IrRuF₆ (P312, No. 149); r²SCAN; net magnetization: 0.00 μB per atom
Yb₆TeO₁₂ (R3̄, No. 148); r²SCAN; net magnetization: 0.00 μB per atom
tin sesquioxide (R3̄, No. 148); optB86b-vdW; net magnetization: 0.00 μB per atom
Zn₉Cd₃Tl₈Te₁₆ (P2, No. 3); r²SCAN; net magnetization: 0.00 μB per atom
brannerite-type ZnV2O6 (C2/m); r²SCAN+U; net magnetization: 0.00 μB per atom
KNiRhCl6 (P-31c); rMGGAC; net magnetization: 0.22 μB per atom
Ga₇C (Cm, No. 8); r²SCAN; net magnetization: 0.00 μB per atom
AgCo₂La₄ (Cmcm, No. 63); r²SCAN; net magnetization: 0.00 μB per atom
PdFeCaAs₂ (I4̄m2, No. 119); r²SCAN; net magnetization: 0.00 μB per atom
IrFeZrSc (F4̄3m, No. 216); r²SCAN; net magnetization: 0.00 μB per atom
CoLaGe (P4/nmm, No. 129); revTPSS (remark: the magnetic order is undecided); net magnetization: 0.14 μB per atom
TaW15B16 (C2); r²SCAN; net magnetization: 0.00 μB per atom
Fe₂Gd (Fd3̄m, No. 227); r²SCAN (remark: not the ground state); net magnetization: 3.69 μB per atom [experiment: net moment 1.31 μB/atom (at 5 K, by SQUID magnetometry, on a polycrystal)]
CoVP (Pnma, No. 62); r²SCAN; net magnetization: 0.00 μB per atom
TiAl3-type Pt₃V, +3% biaxial strain in the (100) plane; r²SCAN; net magnetization: 0.27 μB per atom [experiment: unstrained Pt3V (I4/mmm): saturation moment per atom 0.025 μB (4.2 K, high-field magnetization to 150 kOe)]
InNiCe (P6̄2m, No. 189); GGA-PBEsol; net magnetization: 0.00 μB per atom
AuRbPo (Pmma, No. 51); r²SCAN+rVV10; net magnetization: 0.00 μB per atom
CuSeO4·5H2O (P-1); r²SCAN+rVV10; net magnetization: 0.05 μB per atom
orthorhombic yttrium orthoferrite (Pnma, No. 62); r²SCAN; net magnetization: 0.00 μB per atom
Zr₃GeO₈ (I4̄2m, No. 121); r²SCAN; net magnetization: 0.00 μB per atom
Mg5NiCu4 (P4/mmm); r²SCAN; net magnetization: 0.03 μB per atom
bismuth oxysulfide (Pnnm, No. 58); r²SCAN; net magnetization: 0.00 μB per atom
Fe₂HfCeH₆ (R3̄m, No. 166); r²SCAN; net magnetization: 0.00 μB per atom
CoMnCrO4 (P4122); r²SCAN+U; net magnetization: 0.57 μB per atom
MnCo₃Cu₂O₈ (P4₃32, No. 212); r²SCAN+U; net magnetization: 0.14 μB per atom
inverse spinel nickel gallate (P4₁22, No. 91); r²SCAN+U; net magnetization: 0.00 μB per atom
LiFe4(PO4)4 (C2); r²SCAN+U; net magnetization: 0.04 μB per atom
Cu₂AgCaF₈ (I4̄, No. 82); r²SCAN+U; net magnetization: 0.08 μB per atom
Ga₂PtCoO₆ (Pnnm, No. 58); r²SCAN+U (remark: the magnetic order is undecided); net magnetization: 0.00 μB per atom
InNiY (P6̄2m, No. 189); r²SCAN+rVV10; net magnetization: 0.00 μB per atom
Sn₃CuNd (I4mm, No. 107); LDA+U (remark: not the ground state; doubtful: the cell isn't fully relaxed); net magnetization: 0.80 μB per atom
Sc4Si (P-1); r²SCAN (remark: the magnetic order is undecided); net magnetization: 0.26 μB per atom